Simulation summary

BaRh2B2 (I4/mmm) by DFT-r2SCAN (remark: metallic, and in good metals electrons carry most of the heat) -> electron thermal conductivity ke at 300 K (WF law) 29 W/(m·K), B/G ratio 1.81, longitudinal wave velocity 4.96 km/s, S-wave velocity VS 2.80 km/s, vm 3.12 km/s, TD 357 K, κ_min 0.87 W/(m·K)
Pr₂ZnMnO₆ (C2/m, no. 12) by r2SCAN+U -> E_form -2.84 eV atom⁻¹
layered monoclinic GeSe₂ by r2SCAN+rVV10 -> effective electron mass in the a direction 0.38 m_e, electron effective mass me* along the b direction 2.2 m_e, electron effective mass perpendicular to the ab plane 4.2 m_e
Cu₂HgSiSe₄ (Pmn2₁, no. 31) by DFT-r2SCAN -> root-mean-square displacement of Cu along one axis at 298 K 0.136 angstrom, root-mean-square displacement of Hg along one axis at 298 K 0.155 angstrom, root-mean-square displacement of Si along one axis at 298 K 0.095 angstrom, root-mean-square displacement of Se along one axis at 298 K 0.105 angstrom
Sc₂SiGeO₇ (Cm, no. 8), -2.25% biaxial strain in the (001) plane, other dimensions held by MN12-SX -> calculated minimum direct energy gap 6.944 eV
RbYHgS₃ (Cmcm, no. 63) by r2SCAN+rVV10 -> calculated Eg^dir (with SOC) 2.30 eV
Mg₂V₂O₇ (C2/c, no. 15), at 600 K by DFT-r2SCAN -> lattice heat conductivity 2.0 W/(m·K), monoisotopic lattice thermal conductivity 2.0 W/(m·K), phonon thermal conductivity κph in grains of size 100 nm 1.8 W/(m·K), phononic thermal diffusivity 0.72 mm²/s, constant-volume heat capacity 2.79 MJ/(m³ K), heat-capacity-weighted anharmonic linewidth-to-frequency ratio in percent 7.0
Cu₃PdCl₈ (C2/m, no. 12) by r2SCAN+U+rVV10 -> average volume per atom 21.9 Å^3/atom
monoclinic HfO₂, Vac_O-Hᵢ pair by PBE0 (remark: at or just beyond a band edge in HSE06) -> (−2/−3) level relative to the valence band maximum 6.16 eV, (−2/−3) level's depth below the conduction band minimum 0.29 eV
Mg₆ZrO₈ (Fm-3m, no. 225) by DFT-r2SCAN -> lowest optical phonon frequency at Γ (imaginary shown as negative) 159.9 cm-1, ⟨ε∞⟩ 3.194, n_avg (long-wavelength limit, mean over directions) 1.787, signed birefringence (nε − nω) 0.000
MnCoPt₆ (P4/mmm, no. 123) by DFT-r2SCAN -> Vzz at the Mn nucleus -0.04 ×10²¹ V/m², EFG asymmetry parameter η at the Mn site 0.00, Vzz at the Co nucleus -2.71 ×10²¹ V/m², EFG asymmetry parameter η at the Co site 0.00
Tl(0001)/Al₂O₃(0001) (corundum structure) by r2SCAN+rVV10 (remark: this method failed a lab check: a work of adhesion's change between two substrates) -> interfacial cleavage energy 0.62 J m-2, metal–substrate work of adhesion Wa (not exceeding 2σ_metal) 0.62 J m-2, θc 71 degrees
Pd₇AgP₂ (I4/mmm, no. 139) by DFT-r2SCAN -> Pd 4d partial density of states at the Fermi level per eV per Pd atom 0.34, Ag 4d partial density of states at the Fermi level per eV per Ag atom 0.12, P 3p partial density of states at the Fermi level per eV per P atom 0.57
CrPt₄CuGa₂ (P4/mmm, no. 123) by DFT-r2SCAN -> E_form -0.52 eV atom⁻¹
Sc5Pd4Pt5ZnSn4 (I-4), (110) surface by DFT (LDA) -> surface energy 1.49 J m-2
half-Heusler TiNiPb by DFT-PBEsol -> elastic stiffness constant C44 55.32 GPa, Poisson's ratio (Voigt–Reuss–Hill average) 0.295, speed of sound (longitudinal, polycrystalline) 4.583 km/s, shear sound speed (polycrystalline) 2.471 km/s, Debye temperature from elastic wave velocities 315.2 K
Sb₄TeSe₃I₄ (P3m1, no. 156) by rVV10 -> E_form -0.46 eV atom⁻¹
CsB₃O₅ (P2₁2₁2₁, no. 19) by DFT-PBE -> lattice parameter a 6.046 angstrom, b 8.533 angstrom, length of lattice vector c 10.098 angstrom [experiment: a = 6.213, b = 8.521, c = 9.17 Å (diffraction, on the paper's own axes)]
Y₄AuC₂ (Cmcm, no. 63) by DFT-r2SCAN -> E_form -0.52 eV atom⁻¹
CuInZrSe₂S (Cmcm, no. 63) by r2SCAN + SOC -> r2SCAN Eg w/ SOC 0.41 eV
HfRuIrAl (F-43m) by HSE06 + SOC -> intrinsic Seebeck coefficient at 300 K 154 uV/K, intrinsic Seebeck coefficient at 600 K 51 uV/K, intrinsic Seebeck coefficient at 900 K 27 uV/K
La₃Pd₂PtSn₃ (P-62m, no. 189) by DFT-r2SCAN -> ωp 1.91 eV, Fermi velocity vF (rms) 3.80 ×10⁵ m/s, product of resistivity and mean free path 52.5 ×10⁻¹⁶ Ω m², smallest principal plasma frequency 1.43 eV, maximum plasma energy ħω_p 2.63 eV, figure of merit ρλ along the optimal transport axis 28.0 ×10⁻¹⁶ Ω m²
C₉H₁₂BIO₅ (P-1, no. 2) by r2SCAN+rVV10 -> Vzz at the B nucleus 3.06 ×10²¹ V/m², EFG asymmetry parameter η at the B site 0.35, unsigned quadrupole coupling constant (QCC) of B 3.01 MHz, maximum boron nuclear quadrupole resonance (NQR) frequency 1.53 MHz, Vzz at the I nucleus 112 ×10²¹ V/m², EFG asymmetry parameter η at the I site 0.15
Sm₂Te (R-3m, no. 166) by DFT-HSE06 -> E_form -0.97 eV atom⁻¹